First-principles data

Co2 Rh1 Sn2 [Pmc2<sub>1</sub>, #26]
functional: DFT (r2SCAN)
volume: 16.0 Å³ per atom

U3TaSb5 [P63/mcm]
functional: r2SCAN+rVV10
volume: 25.2 Å³ per atom

Al2 Mo1 Ni1 [Fm-3m, #225]
functional: DFT-PBEsol
volume: 13.4 Å³ per atom

bct Sn [I4/mmm]
functional: r2SCAN+SOC
volume: 27.2 Å³ per atom
experiment: volume = 29.51 Å³/atom (diffraction)

Sb2 Sr1 Zn2 [P-3m1, #164], +4.5% equibiaxial strain in (0001)
functional: DFT (r2SCAN)
volume: 28.8 Å³ per atom
experiment: unstrained Sb2 Sr1 Zn2 (P-3m1): volume = 27.06 Å³/atom (diffraction)

TlScSe2 [I4/mcm]
functional: PET-OMAD-S (machine-learned potential)
volume: 26.7 Å³ per atom

lanthanum sulfide chloride [P4/nmm, #129]
functional: DFT-PBEsol
volume: 22.8 Å³ per atom
experiment: LaSCl (Pbcm): volume = 28.01 Å³/atom (diffraction)

MoAl5 [P6322]
functional: DFT (r2SCAN)
volume: 15.1 Å³ per atom
experiment: volume = 15.43 Å³/atom (diffraction)